C16H6Cu2N16 (P2_1/c, monoclinic) | r2SCAN+rVV10 | bulk modulus K 17 GPa
Mn3Si (I4/mmm) | r²SCAN | bulk modulus K 150 GPa
MoRh8 (I4/mmm) | r²SCAN | bulk modulus K 283 GPa
As9P2Rb3 (Pbcn, orthorhombic) | r2SCAN+rVV10 | bulk modulus K 13 GPa
CdI6Sr2 (P-31m, trigonal) | LDA | bulk modulus K 14 GPa
yttrium orthovanadate (YVO4) (P2_1/c, monoclinic) | r²SCAN | bulk modulus K 118 GPa; vs measured: YVO4 (I41/amd): bulk modulus 130 GPa (powder, high-pressure X-ray diffraction in nitrogen)
C2Cl4N3P (Cmcm, orthorhombic) | r2SCAN+rVV10 | bulk modulus K 13 GPa
praseodymium dihydride (PrH2) (Fm-3m, cubic) | r²SCAN | bulk modulus K 72 GPa
Hf2Zr2C3O (R-3m) | r²SCAN | bulk modulus K 225 GPa
RhS4Y6 (Cmcm, orthorhombic) | r²SCAN | bulk modulus K 85 GPa
BrClMgO2Sr2 (I4mm, tetragonal) | MACE-MPA-0 (machine-learned potential) | bulk modulus K 41 GPa
Cl5Cs2FGe (I4mm, tetragonal) | r2SCAN+rVV10 | bulk modulus K 15 GPa